TiFe$_2$B$_4$ in Immm, no. 71 by r2SCAN meta-GGA → formation energy relative to the convex hull 55 meV per atom, cohesive energy 6.11 eV per atom, DOS at E$_F$ 0.33 per eV per atom, unenhanced Sommerfeld coefficient γ 5.46 mJ/(mol K²), density ρ 5.76 g/cm^3
LaPtGe2 in Cmcm by r2SCAN meta-GGA → vibrational contribution to the entropy at 50 K 20.8 J/(mol K), vibrational contribution to the entropy at 100 K 60.8 J/(mol K), vibrational contribution to the entropy at 200 K 118.8 J/(mol K), vibrational contribution to the entropy at 298 K 156.4 J/(mol K), vibrational contribution to the entropy at 600 K 224.8 J/(mol K), vibrational contribution to the entropy at 1000 K 275.2 J/(mol K)
ZrPtSi in Pnma by r2SCAN meta-GGA → constant-volume heat capacity at 50 K 17.7 J/(mol K), constant-volume heat capacity at 100 K 40.2 J/(mol K), constant-volume heat capacity at 200 K 60.9 J/(mol K), constant-volume heat capacity at 298 K 67.8 J/(mol K), constant-volume heat capacity at 600 K 72.9 J/(mol K), constant-volume heat capacity at 1000 K 74.1 J/(mol K)
Mn3Co4Si in I4/mmm by r2SCAN meta-GGA → formation energy relative to the convex hull 40 meV per atom, cohesive energy 4.46 eV per atom, DOS at E$_F$ 0.54 per eV per atom, unenhanced Sommerfeld coefficient γ 10.24 mJ/(mol K²), density ρ 7.96 g/cm^3
Mg$_5$Pt$_4$Sn in P4/mmm, no. 123 by r2SCAN meta-GGA → formation energy relative to the convex hull 58 meV per atom, cohesive energy 4.21 eV per atom, DOS at E$_F$ 0.22 per eV per atom, unenhanced Sommerfeld coefficient γ 5.1 mJ/(mol K²), density ρ 9.99 g/cm^3, formation energy per atom including spin-orbit coupling -0.721 eV per atom
Sc$_4$Ir$_7$Si$_6$ in Im-3m, no. 229 by r2SCAN meta-GGA → vibrational contribution to the entropy at 50 K 37 J/(mol K), vibrational contribution to the entropy at 100 K 141 J/(mol K), vibrational contribution to the entropy at 200 K 337 J/(mol K), vibrational contribution to the entropy at 298 K 479 J/(mol K), vibrational contribution to the entropy at 600 K 760 J/(mol K), vibrational contribution to the entropy at 1000 K 972 J/(mol K)
MgYCo$_3$Cu in R3m, no. 160 by PBEsol+DMFT → Sommerfeld coefficient 92.94 mJ/(mol K²)
CuNiF$_4$ in P2$_1$/c, no. 14 by r2SCAN+U → vibrational contribution to the entropy at 50 K 7.8 J/(mol K), vibrational contribution to the entropy at 100 K 34.2 J/(mol K), vibrational contribution to the entropy at 200 K 91.8 J/(mol K), vibrational contribution to the entropy at 298 K 138.6 J/(mol K), vibrational contribution to the entropy at 600 K 234.0 J/(mol K), vibrational contribution to the entropy at 1000 K 308.4 J/(mol K)
TaZrTi$_2$O$_8$ in P422, no. 89 by PBEsol+DMFT (remark: doubtful: the run may have ended in a false, metastable or unconverged electronic or spin state) → Sommerfeld coefficient 24.60 mJ/(mol K²)
MoPt$_2$ in I4/mmm, no. 139 by PBEsol+DMFT → Sommerfeld coefficient 4.716 mJ/(mol K²)
TiBr2Cl in Ama2 by PBEsol+DMFT → Sommerfeld coefficient 16.940 mJ/(mol K²)
G-phase Ta6Fe16Si7 in Fm-3m by r2SCAN meta-GGA → formation energy relative to the convex hull 54 meV per atom, cohesive energy 5.66 eV per atom, DOS at E$_F$ 0.55 per eV per atom, unenhanced Sommerfeld coefficient γ 38.0 mJ/(mol K²), density ρ 9.94 g/cm^3, formation energy per atom including spin-orbit coupling -0.312 eV per atom
Sr$_5$YSe$_6$ in C2/m, no. 12 by r2SCAN+rVV10 → formation energy relative to the convex hull 24 meV per atom, cohesive energy 4.83 eV per atom, DOS at E$_F$ 0.22 per eV per atom, unenhanced Sommerfeld coefficient γ 6.1 mJ/(mol K²), density ρ 4.80 g/cm^3
Pd$_5$AgP$_2$ in Immm, no. 71 by r2SCAN meta-GGA → formation energy relative to the convex hull 46 meV per atom, cohesive energy 4.17 eV per atom, DOS at E$_F$ 0.39 per eV per atom, unenhanced Sommerfeld coefficient γ 7.36 mJ/(mol K²), density ρ 9.29 g/cm^3
FeRhF$_6$ in R-3, no. 148 by r2SCAN+U → vibrational contribution to the entropy at 50 K 8.8 J/(mol K), vibrational contribution to the entropy at 100 K 40.0 J/(mol K), vibrational contribution to the entropy at 200 K 110.4 J/(mol K), vibrational contribution to the entropy at 298 K 169.6 J/(mol K), vibrational contribution to the entropy at 600 K 293.6 J/(mol K), vibrational contribution to the entropy at 1000 K 392.0 J/(mol K)
Ti$_2$SnN in R3m, no. 160 by PBEsol+DMFT → Sommerfeld coefficient 6.788 mJ/(mol K²)
NiAuIn$_4$ in P4/mmm, no. 123, (101) surface plane, 3.7 Å film by PBEsol+DMFT → Sommerfeld coefficient 9.252 mJ/(mol K²)
YNiSn in Pnma, no. 62 by r2SCAN meta-GGA → formation energy relative to the convex hull 0.0 meV per atom, cohesive energy 4.72 eV per atom, DOS at E$_F$ 0.52 per eV per atom, unenhanced Sommerfeld coefficient γ 3.69 mJ/(mol K²), density ρ 7.28 g/cm^3, formation energy per atom including spin-orbit coupling -0.709 eV per atom
NaLuSiO$_4$ in Pnma, no. 62 by r2SCAN meta-GGA → vibrational contribution to the entropy at 50 K 7.7 J/(mol K), vibrational contribution to the entropy at 100 K 31.5 J/(mol K), vibrational contribution to the entropy at 200 K 84.7 J/(mol K), vibrational contribution to the entropy at 298 K 129.5 J/(mol K), vibrational contribution to the entropy at 600 K 229.6 J/(mol K), vibrational contribution to the entropy at 1000 K 312.9 J/(mol K)
C54 titanium disilicide (TiSi2) in Fddd, no. 70 by PBEsol+DMFT → Sommerfeld coefficient 2.895 mJ/(mol K²); vs lab value: Sommerfeld coefficient 3.36 mJ/(mol K²) (from 1.6 to 22 K, from the heat capacity, on a single crystal)
Sc$_8$Fe$_2$Pt in C2/m, no. 12 by r2SCAN meta-GGA → formation energy relative to the convex hull 167 meV per atom, cohesive energy 4.46 eV per atom, DOS at E$_F$ 0.81 per eV per atom, unenhanced Sommerfeld coefficient γ 20.9 mJ/(mol K²), density ρ 4.87 g/cm^3, formation energy per atom including spin-orbit coupling -0.162 eV per atom
Pb$_2$HgO$_2$Cl$_2$ in C2/m, no. 12 by r2SCAN+rVV10 → vibrational contribution to the entropy at 50 K 53.9 J/(mol K), vibrational contribution to the entropy at 100 K 120.4 J/(mol K), vibrational contribution to the entropy at 200 K 212.1 J/(mol K), vibrational contribution to the entropy at 298 K 273.0 J/(mol K), vibrational contribution to the entropy at 600 K 389.2 J/(mol K), vibrational contribution to the entropy at 1000 K 476.7 J/(mol K)
Zr$_6$TiV$_3$Ag$_2$ in I4mm, no. 107 by PBEsol+DMFT → Sommerfeld coefficient 64.36 mJ/(mol K²)
GaAl$_2$As$_3$ in C222$_1$, no. 20 by r2SCAN meta-GGA → lowest zone-centre optic mode frequency (negative when imaginary) 82.05 cm^-1, mean coefficient of linear thermal expansion at T = 300 K 4.944 ppm/°C, macroscopic Grüneisen parameter at 300 K 0.688, Cp (300 K) 134.46 J/(mol K), 298.15 K entropy 169.62 J/(mol K)